At the DFT (LDA) level, rock salt CaSe (Fm-3m, No. 225) shows a mean linear thermal expansivity at room temperature of 13.64 ppm/°C, a Grüneisen coefficient at a temperature of 300 K of 1.457, a Cp (300 K) of 48.20 J/(mol K) and an entropy S at T = 298.15 K of 67.64 J/(mol K). Measurements on CaSe (Fm-3m) find a heat capacity of 48.1 J/(mol K) (B1, 298.15 K) and a standard entropy of 69 J/(mol K) (cubic).
At the DFT-r2SCAN level, B1 InN shows a mean linear thermal expansivity at room temperature of 10.16 ppm/°C, a Grüneisen coefficient at a temperature of 300 K of 2.063, a Cp (300 K) of 42.74 J/(mol K) and an entropy S at T = 298.15 K of 46.66 J/(mol K). Experimentally, InN (P63mc) has a linear thermal expansion coefficient of 3.83 10⁻⁶/K, a heat capacity of 41.7 J/(mol K) (298 K) and a standard entropy of 10.4 cal/(mol K) (298.15 K).
According to PET-OMAD-S (machine-learned potential), Cd2SiGeP4 (I-4, No. 82) has a mean linear thermal expansivity at room temperature of 4.399 ppm/°C, a Grüneisen coefficient at a temperature of 300 K of 0.595, a Cp (300 K) of 175.36 J/(mol K) and an entropy S at T = 298.15 K of 231.84 J/(mol K).
At the PET-OMAD-S (machine-learned potential) level, Sc4Ru3Ir (Im-3m, No. 229) shows a mean linear thermal expansivity at room temperature of 9.156 ppm/°C, a Grüneisen coefficient at a temperature of 300 K of 1.659, a Cp (300 K) of 188.72 J/(mol K) and an entropy S at T = 298.15 K of 246.56 J/(mol K).
According to DFT-r2SCAN, ordered MgTe0.5Se0.5 (P-4m2, No. 115) has a mean linear thermal expansivity at room temperature of 6.104 ppm/°C, a Grüneisen coefficient at a temperature of 300 K of 0.615, a Cp (300 K) of 46.58 J/(mol K) and an entropy S at T = 298.15 K of 69.74 J/(mol K).
According to DFT-PBEsol, Al2HF5 (C2, No. 5) has a mean linear thermal expansivity at room temperature of 20.80 ppm/°C, a Grüneisen coefficient at a temperature of 300 K of 0.718, a Cp (300 K) of 140.00 J/(mol K) and an entropy S at T = 298.15 K of 126.48 J/(mol K).
According to DFT-r2SCAN, Ag3InGa2O6 (C2/m) has a mean linear thermal expansivity at room temperature of 7.113 ppm/°C, a Grüneisen coefficient at a temperature of 300 K of 1.181, a Cp (300 K) of 242.5 J/(mol K) and an entropy S at T = 298.15 K of 280.8 J/(mol K).
At the DFT (LDA) level, Sc2PS (P4/mmm, No. 123) shows a mean linear thermal expansivity at room temperature of 9.870 ppm/°C, a Grüneisen coefficient at a temperature of 300 K of 1.590, a Cp (300 K) of 89.80 J/(mol K) and an entropy S at T = 298.15 K of 92.40 J/(mol K).
According to DFT-PBEsol, Sc4Pt4Bi3Sb (P-43m, No. 215) has a mean linear thermal expansivity at room temperature of 9.252 ppm/°C, a Grüneisen coefficient at a temperature of 300 K of 1.755, a Cp (300 K) of 290.0 J/(mol K) and an entropy S at T = 298.15 K of 447.6 J/(mol K).
According to PET-OMAD-S (machine-learned potential), ordered Hf0.5Zr0.5H2 (P4/mmm, No. 123) has a mean linear thermal expansivity at room temperature of 10.44 ppm/°C, a Grüneisen coefficient at a temperature of 300 K of 2.354, a Cp (300 K) of 30.60 J/(mol K) and an entropy S at T = 298.15 K of 38.76 J/(mol K).
At the DFT-r2SCAN level, Mg2SnSiO6 (R3, No. 146) shows a mean linear thermal expansivity at room temperature of 6.952 ppm/°C, a CTE perpendicular to c at room temperature of 6.000 ppm/°C, a CTE ∥ c at room temperature of 8.858 ppm/°C, a Grüneisen coefficient at a temperature of 300 K of 1.270, a Cp (300 K) of 173.3 J/(mol K) and an entropy S at T = 298.15 K of 132.9 J/(mol K).
At the DFT-r2SCAN level, Ti4Ni3PtGe4 (P-43m, No. 215) shows a mean linear thermal expansivity at room temperature of 7.693 ppm/°C, a Grüneisen coefficient at a temperature of 300 K of 1.526, a Cp (300 K) of 275.5 J/(mol K) and an entropy S at T = 298.15 K of 322.0 J/(mol K).
According to DFT-r2SCAN, Ca3HgF8 (Pm-3m, No. 221) has a mean linear thermal expansivity at room temperature of 16.59 ppm/°C, a Grüneisen coefficient at a temperature of 300 K of 1.765, a Cp (300 K) of 271.4 J/(mol K) and an entropy S at T = 298.15 K of 296.6 J/(mol K).
According to PET-OMAD-S (machine-learned potential), Sr2Ge (Fm-3m, No. 225) has a mean linear thermal expansivity at room temperature of 19.38 ppm/°C, a Grüneisen coefficient at a temperature of 300 K of 1.360, a Cp (300 K) of 75.15 J/(mol K) and an entropy S at T = 298.15 K of 138.51 J/(mol K).
At the DFT-r2SCAN level, CuAgB2S4 (I-4) shows a mean linear thermal expansivity at room temperature of 8.833 ppm/°C, a Grüneisen coefficient at a temperature of 300 K of 1.319, a Cp (300 K) of 161.28 J/(mol K) and an entropy S at T = 298.15 K of 186.56 J/(mol K).
According to DFT-PBEsol, RuTi (R-3m, No. 166) has a mean linear thermal expansivity at room temperature of 6.381 ppm/°C, a Grüneisen coefficient at a temperature of 300 K of 1.668, a Cp (300 K) of 46.14 J/(mol K) and an entropy S at T = 298.15 K of 52.26 J/(mol K).
At the DFT-r2SCAN level, GaN (P42/mnm) shows a mean linear thermal expansivity at room temperature of 3.437 ppm/°C, a Grüneisen coefficient at a temperature of 300 K of 0.764, a Cp (300 K) of 35.40 J/(mol K) and an entropy S at T = 298.15 K of 32.76 J/(mol K). Experiment gives GaN (P63mc) a heat capacity of 36 J/(mol K) and a standard entropy of 36.5 J/(mol K) (powder, 298 K, heat-capacity calorimetry). Experiment gives GaN (hexagonal, P63mc) a linear thermal expansion coefficient of 5.59 10⁻⁶/K (used for in-plane mismatch).
According to PET-OMAD-S (machine-learned potential), Sc3BSn (Pm-3m) has a mean linear thermal expansivity at room temperature of 8.477 ppm/°C, a Grüneisen coefficient at a temperature of 300 K of 1.151, a Cp (300 K) of 109.95 J/(mol K) and an entropy S at T = 298.15 K of 138.85 J/(mol K).
According to DFT-r2SCAN, Y2TiAl9 (P-3m1, No. 164) has a mean linear thermal expansivity at room temperature of 12.65 ppm/°C, a Grüneisen coefficient at a temperature of 300 K of 1.609, a Cp (300 K) of 276.6 J/(mol K) and an entropy S at T = 298.15 K of 301.1 J/(mol K).
According to DFT-PBEsol, Ba2SrSnO (P4/mmm, No. 123) has a mean linear thermal expansivity at room temperature of 17.07 ppm/°C, a Grüneisen coefficient at a temperature of 300 K of 1.671, a Cp (300 K) of 123.50 J/(mol K) and an entropy S at T = 298.15 K of 224.55 J/(mol K).
At the DFT-r2SCAN level, ScPtBi (F-43m) shows a mean linear thermal expansivity at room temperature of 9.439 ppm/°C, a Grüneisen coefficient at a temperature of 300 K of 1.778, a Cp (300 K) of 72.81 J/(mol K) and an entropy S at T = 298.15 K of 115.14 J/(mol K).
At the PET-OMAD-S (machine-learned potential) level, beta-cristobalite SiO2 (I-42d, No. 122) shows a mean linear thermal expansivity at room temperature of 13.01 ppm/°C, a CTE perpendicular to c at room temperature of 18.22 ppm/°C, a CTE ∥ c at room temperature of 2.581 ppm/°C, a Grüneisen coefficient at a temperature of 300 K of 0.489, a Cp (300 K) of 45.90 J/(mol K) and an entropy S at T = 298.15 K of 43.41 J/(mol K). In the lab, SiO2 (amorphous, fused quartz fiber) shows a linear thermal expansion coefficient of 0.5 10⁻⁶/K. In the lab, SiO2 (low quartz (α), P3121) shows a heat capacity of 44.39 J/(mol K) (298 K). In the lab, SiO2 (low quartz, P3121) shows a linear thermal expansion coefficient of 14 10⁻⁶/K (along c, 273 to 833 K). In the lab, SiO2 (phase not stated) shows a standard entropy of 41.84 J/(mol K) (298 K). In the lab, SiO2 (quartz, P3121) shows a Grüneisen parameter of 0.667. In the lab, SiO2 (α-quartz, P3121) shows a linear thermal expansion coefficient of 13.7 10⁻⁶/K (single crystal, in the basal plane, 283 K).
At the DFT-PBEsol level, cubic GaSb (3 GPa) shows a mean linear thermal expansivity at room temperature of 3.913 ppm/°C, a Grüneisen coefficient at a temperature of 300 K of 0.536, a Cp (300 K) of 47.36 J/(mol K) and an entropy S at T = 298.15 K of 75.90 J/(mol K). In experiments on GaSb (F-43m) at ambient pressure, the Grüneisen parameter is 0.75 (high-temperature value, thermal expansion) and the heat capacity is 48.5 J/(mol K) (298.15 K). In experiments on GaSb (zincblende, F-43m) at ambient pressure, the linear thermal expansion coefficient is 6.9 10⁻⁶/K (300 K) and the standard entropy is 75 J/(mol K) (298 K).
At the DFT-r2SCAN level, MgO2 (Pa-3) shows a mean linear thermal expansivity at room temperature of 8.067 ppm/°C, a Grüneisen coefficient at a temperature of 300 K of 1.131, a Cp (300 K) of 53.52 J/(mol K) and an entropy S at T = 298.15 K of 40.89 J/(mol K).